DFT results

Calculations on ZnBaPF (P4/nmm) with r2SCAN yield an energy above the convex hull of 0.0 meV atom⁻¹, a cohesive energy of the solid of 4.05 eV/atom and a mass per unit volume of 5.15 g/cc. With r2SCAN, we obtain for the inverse perovskite SnYb3O (1 1 0) surface (outermost layer half a layer of YbSnO, subsurface 2 Yb) a scalar surface stress ½ Tr f (positive if tensile) of 0.9 N/m. Calculations on gallium antimonide-I with GW (G0W0@r2SCAN) yield a computed lowest direct bandgap of 0.92 eV, a quasiparticle weight at the valence band maximum of 0.76, a QP weight at the CBM of 0.77, a computed fundamental gap including spin–orbit effects of 0.70 eV and a computed minimum direct band gap with spin-orbit coupling of 0.70 eV. Experimentally, GaSb (F-43m) has a band gap of 0.72 eV (zinc blende, 300 K, optical absorption) and a band gap of 0.72 eV (cubic, 300 K). Calculations on Ti6N (Cmmm) with PBEsol yield an atomic volume of 15 Å3/atom. With r2SCAN+rVV10, we obtain for LiSrSeBr (R-3m) a monolayer thickness between outermost atomic centers of 10.38 Å, a single-layer strain on separation from the parent crystal of -0.2 %, a stacking period per layer in the parent crystal of 13.35 Å and a nearest atom-pair distance across the interlayer gap of 3.94 Å. Calculations on lorándite TlAsS2 with optB88-vdW yield a formation energy from the elements of -0.3 eV/atom. With r2SCAN, we obtain for the O(1s) photoemission peak of trirutile magnesium antimonate (reference: IrO2, in space group 136) a binding energy relative to the valence band maximum of 528.84 eV, a ΔBE of -1.16 eV, an initial-state core-level shift of -3.02 eV and a core-level shift due to final-state effects of 1.86 eV. With r2SCAN, we obtain for Ba2NiO4 (I4/mmm) (remark: the magnetic order is undecided) a net magnetic moment μ of 0.1 μB per atom. With PBEsol, we obtain for Co6Ti4ScLu (I4/mmm) (at a pressure of 2.5 GPa) a softest optical mode frequency at q = 0 (negative if unstable) of 82.90 cm⁻¹. With r2SCAN, we obtain for Ra2PdO4 (I4/mmm) a CIELAB lightness L* of 63, a colour parameter a* of 4, a b* of 33 and a C*ab of 33. With r2SCAN+U, we obtain for NaCaCeBr6 (P-31c) an energy above the convex hull of 19 meV atom⁻¹ and a mass per unit volume of 3.66 g/cc. Calculations on CuSe2O5 (C2/c) with r2SCAN+rVV10 yield a net magnetic moment μ of 0.0 μB per atom.